First-principles data

Q: What does r2SCAN give for CdSnSe2 (space group P4/mmm)?
A: The mean linear thermal expansion coefficient at 300 K is 21.85 10⁻⁶/K, the mean Grüneisen parameter at 300 K is 2.413, the heat capacity at constant pressure at 300 K is 102.92 J/(mol K) and the entropy at 298.15 K is 183.56 J/(mol K).

Task: estimate the PBEsol result for ordered PdAl0.5In1.5 (space group Pn-3m).
Answer: mean linear thermal expansion coefficient at 300 K 13.27 10⁻⁶/K, mean Grüneisen parameter at 300 K 1.962, heat capacity at constant pressure at 300 K 74.61 J/(mol K) and entropy at 298.15 K 119.19 J/(mol K)

Task: estimate the PBEsol result for chalcopyrite CuGaSe2 (space group I-42d).
Answer: mean linear thermal expansion coefficient at 300 K 7.776 10⁻⁶/K, mean Grüneisen parameter at 300 K 0.904, heat capacity at constant pressure at 300 K 95.00 J/(mol K) and entropy at 298.15 K 144.84 J/(mol K)
In experiments on CuGaSe2 (I-42d), the linear thermal expansion coefficient is 13.1 10⁻⁶/K (in the basal plane, 295 K).

Task: estimate the PBEsol result for Li3Sb (space group Immm).
Answer: mean linear thermal expansion coefficient at 300 K 32.53 10⁻⁶/K, mean Grüneisen parameter at 300 K 1.566, heat capacity at constant pressure at 300 K 91.60 J/(mol K) and entropy at 298.15 K 108.48 J/(mol K)

Task: estimate the r2SCAN result for ordered Mg0.25Cd0.75Se (space group Cm).
Answer: mean linear thermal expansion coefficient at 300 K 3.828 10⁻⁶/K, mean Grüneisen parameter at 300 K 0.421, heat capacity at constant pressure at 300 K 47.68 J/(mol K) and entropy at 298.15 K 81.02 J/(mol K)

Q: What does r2SCAN give for Mg2AsN3 (space group Cmc2_1)?
A: The mean linear thermal expansion coefficient at 300 K is 4.394 10⁻⁶/K, the mean Grüneisen parameter at 300 K is 0.792, the heat capacity at constant pressure at 300 K is 102.96 J/(mol K) and the entropy at 298.15 K is 83.76 J/(mol K).

Q: What does r2SCAN give for ordered YSb0.25As0.75 (space group Pm-3m)?
A: The mean linear thermal expansion coefficient at 300 K is 10.28 10⁻⁶/K, the mean Grüneisen parameter at 300 K is 1.541, the heat capacity at constant pressure at 300 K is 48.46 J/(mol K) and the entropy at 298.15 K is 71.28 J/(mol K).

Q: What does PET-OMAD-S (machine-learned potential) give for CdS (space group Cmc2_1)?
A: The mean linear thermal expansion coefficient at 300 K is 3.204 10⁻⁶/K, the mean Grüneisen parameter at 300 K is 0.372, the heat capacity at constant pressure at 300 K is 46.38 J/(mol K) and the entropy at 298.15 K is 73.30 J/(mol K).
In the lab, CdS (P63mc) shows a heat capacity of 47.6 J/(mol K) (300 K) and a standard entropy of 69 J/(mol K) (298 K). In the lab, CdS (wurtzite, P63mc) shows a linear thermal expansion coefficient of 4 10⁻⁶/K and a Grüneisen parameter of -0.8 (low-temperature limit, from thermal expansion).

Task: estimate the PBEsol result for calcite LuBO3.
Answer: mean linear thermal expansion coefficient at 300 K 2.225 10⁻⁶/K, mean Grüneisen parameter at 300 K 0.407, heat capacity at constant pressure at 300 K 82.55 J/(mol K) and entropy at 298.15 K 90.25 J/(mol K)
Experiment gives LuBO3 (R-3c) a linear thermal expansion coefficient of 11.69 10⁻⁶/K (along c, 293 K, high-temperature powder XRD).

Q: What does r2SCAN give for InGaN2 (space group P-4m2)?
A: The mean linear thermal expansion coefficient at 300 K is 3.882 10⁻⁶/K, the mean Grüneisen parameter at 300 K is 0.830, the heat capacity at constant pressure at 300 K is 74.64 J/(mol K) and the entropy at 298.15 K is 77.08 J/(mol K).

Q: What does r2SCAN give for rhombohedral AlF3?
A: The mean linear thermal expansion coefficient at 300 K is 17.43 10⁻⁶/K, the thermal expansion coefficient across the c axis at 300 K is 25.36 10⁻⁶/K, the thermal expansion coefficient along the c axis at 300 K is 1.549 10⁻⁶/K, the mean Grüneisen parameter at 300 K is 0.708, the heat capacity at constant pressure at 300 K is 74.08 J/(mol K) and the entropy at 298.15 K is 64.24 J/(mol K).
When AlF3 (R-3c) is measured, the heat capacity is 75.1 J/(mol K) (298 K) and the standard entropy is 66.44 J/(mol K) (298 K).

Task: estimate the PET-OMAD-S (machine-learned potential) result for ZrP (space group Fm-3m).
Answer: mean linear thermal expansion coefficient at 300 K 10.05 10⁻⁶/K, mean Grüneisen parameter at 300 K 2.023, heat capacity at constant pressure at 300 K 45.40 J/(mol K) and entropy at 298.15 K 57.58 J/(mol K)

Task: estimate the r2SCAN result for rock-salt LaP (space group Fm-3m).
Answer: mean linear thermal expansion coefficient at 300 K 8.349 10⁻⁶/K, mean Grüneisen parameter at 300 K 1.363, heat capacity at constant pressure at 300 K 47.66 J/(mol K) and entropy at 298.15 K 67.32 J/(mol K)
Experimentally, it has a heat capacity of 44.36 J/(mol K) (single crystal, 300 K, relaxation calorimetry).

Task: estimate the PET-OMAD-S (machine-learned potential) result for SrSi2 (space group P4332).
Answer: mean linear thermal expansion coefficient at 300 K 9.168 10⁻⁶/K, mean Grüneisen parameter at 300 K 0.978, heat capacity at constant pressure at 300 K 67.95 J/(mol K) and entropy at 298.15 K 89.76 J/(mol K)

Q: What does PET-OMAD-S (machine-learned potential) give for WC-type MoC?
A: The mean linear thermal expansion coefficient at 300 K is 4.577 10⁻⁶/K, the mean Grüneisen parameter at 300 K is 1.516, the heat capacity at constant pressure at 300 K is 35.72 J/(mol K) and the entropy at 298.15 K is 28.34 J/(mol K).
As measured, MoC (phase not stated) has a linear thermal expansion coefficient of 5.67 10⁻⁶/K (298 to 1273 K), a heat capacity of 8.99 cal/(mol K) (298 K) and a standard entropy of 36.7 J/(mol K) (298.15 K).

Task: estimate the PBEsol result for K4CdAsP (space group R3m).
Answer: mean linear thermal expansion coefficient at 300 K 26.48 10⁻⁶/K, thermal expansion coefficient across the c axis at 300 K 34.82 10⁻⁶/K, thermal expansion coefficient along the c axis at 300 K 9.808 10⁻⁶/K, mean Grüneisen parameter at 300 K 1.198, heat capacity at constant pressure at 300 K 174.16 J/(mol K) and entropy at 298.15 K 312.34 J/(mol K)